Computed values

calcium iron tantalum oxide (CaFeTaO5) (C2/c)
functional: r2SCAN+U
mean atomic volume: 13.2 Å³ per atom

cesium lead fluoride (Cs2PbF6) (P-3m1), pressure: 3 GPa
functional: PBE0
mean atomic volume: 18.6 Å³ per atom

O (Fmmm)
functional: r2SCAN+rVV10
mean atomic volume: 13.7 Å³ per atom

scandium copper silicide (Sc3Cu4Si2) (P-62m)
functional: r2SCAN
mean atomic volume: 15.4 Å³ per atom

potassium gold neptunium selenide (K2Au2NpSe4) (C2/m)
functional: r2SCAN+rVV10
mean atomic volume: 25.9 Å³ per atom

rubidium lead cobalt chloride (RbPbCo2Cl8) (R-3)
functional: r2SCAN+U+rVV10
mean atomic volume: 26.8 Å³ per atom

Zn8Ga3CrO8N4 (P1)
functional: r2SCAN
mean atomic volume: 11.7 Å³ per atom

Pd-Ag-Zn compound PdAg5Zn6 (Immm)
functional: r2SCAN
mean atomic volume: 15.2 Å³ per atom

palladium silicide (Pd3Si2) (R-3m), ε_biax = +1.2% in the (0001) plane
functional: TM
mean atomic volume: 14.2 Å³ per atom

As2BeGe (I-42d)
functional: HSEsol
mean atomic volume: 19.3 Å³ per atom

Cu-Co-Ga compound Cu2CoGa (F-43m)
functional: r2SCAN
mean atomic volume: 12.0 Å³ per atom

barium strontium molybdenum oxide (Ba3SrMo4O16) (P-4)
functional: r2SCAN+U
mean atomic volume: 16.2 Å³ per atom

yttrium bismuth selenide (YBiSe3) (R3m)
functional: r2SCAN+rVV10
mean atomic volume: 28.6 Å³ per atom

Ca2STe2Zn (Immm)
functional: PBEsol
mean atomic volume: 26.2 Å³ per atom

lithium barium holmium oxide (Li3BaHoO4) (Pnma)
functional: r2SCAN
mean atomic volume: 12.1 Å³ per atom

As7Ca4P (Cm)
functional: PBEsol
mean atomic volume: 21.7 Å³ per atom

copper aluminum sulfide (CuAlS2) (Pna2_1)
functional: r2SCAN
mean atomic volume: 18.4 Å³ per atom
observed: CuAlS2 (I-42d): volume 18.57 Å³/atom (diffraction)

VRh8 (I4/mmm)
functional: r2SCAN+SOC
mean atomic volume: 13.6 Å³ per atom

Sc-Ag-Ga compound ScAgGa (Imm2)
functional: r2SCAN
mean atomic volume: 18.5 Å³ per atom

Cr-Ni compound Cr3Ni (Cmmm)
functional: r2SCAN
mean atomic volume: 12.3 Å³ per atom

Ta-Cu-Ga compound Ta4CuGa (I422)
functional: PBEsol
mean atomic volume: 16.1 Å³ per atom

lithium silver plutonium oxide (LiAg2PuO4) (P2/m)
functional: r2SCAN
mean atomic volume: 14.4 Å³ per atom

MgP2O6 (C2/c)
functional: r2SCAN
mean atomic volume: 11.3 Å³ per atom

gadolinium mercury oxide (Gd2HgO4) (P-3m1)
functional: r2SCAN
mean atomic volume: 16.5 Å³ per atom